* IrMnP [P4/nmm]: r²SCAN+rVV10 net magnetic moment 0.00 μB per atom
* KFeS2 [C2/c]: hybrid DFT (HSE06) net magnetic moment 0.00 μB per atom
* SmRu2Si2 [I4/mmm]: DFT-PBE (remark: 4f levels left out) calculated band gap 0.00 eV
* AuCu3-type Sn<sub>3</sub>Y [Pm-3m]: DFT (r2SCAN) volume 25.9 Å³ per atom
* BaLi<sub>2</sub>S<sub>4</sub>Sn [I-42m]: DFT (r2SCAN) density 3.45 g/cm³, energy above competing phases -38 meV/atom, cohesive energy 3.99 eV/atom [lab value: density = 3.52 g/cm³ (tetragonal, calculated from X-ray cell)]
* ZnGa<sub>2</sub>Se<sub>4</sub> (zinc gallium selenide) [I-4], using the ZnGa<sub>2</sub>S<sub>4</sub> cell parameters: PBE+D4 hole mass (harmonic mean over directions) 0.234 m_e
* Mg<sub>5</sub>S<sub>4</sub>Se [I-4m2]: DFT-PBEsol (remark: doubtful) hole mass (harmonic mean over directions) 1.000 m_e
* AgLiPo<sub>2</sub>Rb<sub>2</sub> [P-4m2]: hybrid DFT (HSE06) calculated band gap 1.33 eV
* AuRbTe<sub>2</sub> [P4/mbm]: r²SCAN+rVV10 volume 34.7 Å³ per atom
* AlB2-type niobium diboride, +1% [11-20] uniaxial strain: PET-MAD-S 1.6 (machine-learned potential) lowest optical phonon at the zone centre (negative if imaginary) 391.2 cm⁻¹
* ScNaK2F6 [I4/m, No. 87]: DFT (r2SCAN) calculated least direct gap 7.91 eV
* NbO<sub>6</sub>Rb<sub>2</sub>Ta [P4/mmm], [110]–[001] shear strain: +5.4%: DFT-PBE calculated smallest direct gap 1.822 eV
* B33 NiZr [Cmcm]: DFT-PBEsol formation energy -0.48 eV per atom [lab value: formation enthalpy = -101 kJ/mol (by direct synthesis calorimetry)]
* RuCoSi2 [P4/mmm]: DFT-PBEsol density of states within about 0.2 eV of the Fermi level 0.456 states/eV per atom, mean Fermi velocity 3.889 10⁵ m/s, shear modulus (Hill average) 89.84 GPa, Young's modulus (Hill average) 241.3 GPa, elastic constant C11 392.7 GPa, elastic constant C12 203.8 GPa
* C<sub>4</sub>FeGd<sub>2</sub>Mn [Pmm2], double counting: following, kelvin: 600: PBEsol+DMFT at 600 K magnetic ions' share of the states at the poorer edge of the gap by DMFT, taken as 0 if there is no gap or a wide band sets it 0.0 %
* InNi<sub>6</sub>Sb [Fm-3m]: DFT (r2SCAN) (remark: the magnetic order is undecided) largest atomic moment 0.06 μB, magnetisation 0.03 T, size of the spin polarisation at Fermi level 41 %, lead of parallel spins over the best other order 0.2 meV per magnetic atom
* MgCeF6 [Fm-3m, No. 225], compare: mixture: DFT-PBEsol volume in PBEsol 17.83 Å³ per atom, formation energy in PBEsol -3.615 eV per atom
* LiInH4 [I-4]: DFT (r2SCAN) calculated band gap 5.09 eV
* C<sub>3</sub>GeRu<sub>4</sub> [R3m]: SevenNet-l3i5 (machine-learned potential) (remark: without LO-TO splitting) highest zone-center phonon frequency 654 cm⁻¹
* TlAuCl<sub>4</sub> (thallium tetrachloroaurate) [C2/c]: optB86b-vdW net magnetic moment 0.00 μB per atom
* KOH (potassium hydroxide) [Cmc2<sub>1</sub>]: DFT (r2SCAN) density 2.29 g/cm³, energy above competing phases -184 meV/atom, cohesive energy 3.45 eV/atom [lab value: KOH (P21/m): cohesive energy = 980.82 kJ/mol (enthalpy of atomisation at 298.15 K); KOH (α, P21/m): density = 2.12 g/cm³ (298 K)]
* F<sub>5</sub>KNi [C2/c]: DFT (r2SCAN) formation energy -2.14 eV per atom
* CuKS<sub>2</sub> [Cmcm]: DFT (r2SCAN) calculated band gap 0.94 eV
* Mn3O2Cl2 [R-3m]: r²SCAN+rVV10 largest atomic moment 4.20 μB, magnetisation 0.00 T, lead of parallel spins over the best other order -90.2 meV per magnetic atom